HoAgTe₂ (space group P4̄2₁m, No. 113) was studied in r²SCAN+rVV10, where its volume equals 28.8 Å3/atom.
Within LDA+U, MgHg2Zn2S5 (space group Imm2) is found to have a volume of 21.4 Å3/atom.
Within r2SCAN, KAlTe₂ (space group I4/mcm, No. 140) is found to have a volume of 32.7 Å3/atom.
Within CAM-B3LYP, K₂TlAs (space group Amm2, No. 38) is found to have a volume of 36.3 Å3/atom.
Within SCAN, AgCu₂Ga (space group P4/mmm, No. 123) is found to have a volume of 13.6 Å3/atom.
antifluorite Mg2Ge (space group Fm-3m) was studied in HSE06, where its volume equals 21.6 Å3/atom.
Mg3Hg2Zn3S8 (space group P3m1) was studied in PET-OMat-S (machine-learned potential), where its volume equals 22.9 Å3/atom.
VMnNi4 (space group C2/m) was studied in r2SCAN, where its volume equals 11.2 Å3/atom.
HfPd₁₅Sn₄ (space group P4/mmm, No. 123) was studied in r²SCAN+rVV10, where its volume equals 15.8 Å3/atom.
Experiment gives C2H5O2N (P21) a volume of 7.89 Å³/atom (290 K, diffraction). Within r²SCAN+rVV10, β-glycine (C₂H₅O₂N) is found to have a volume of 7.4 Å3/atom.
Within r2SCAN, Ta₃V₈Sn (space group P3m1, No. 156) is found to have a volume of 15.1 Å3/atom.
Ti₆PtCd (space group Pm3̄, No. 200) was studied in r2SCAN, where its volume equals 16.7 Å3/atom.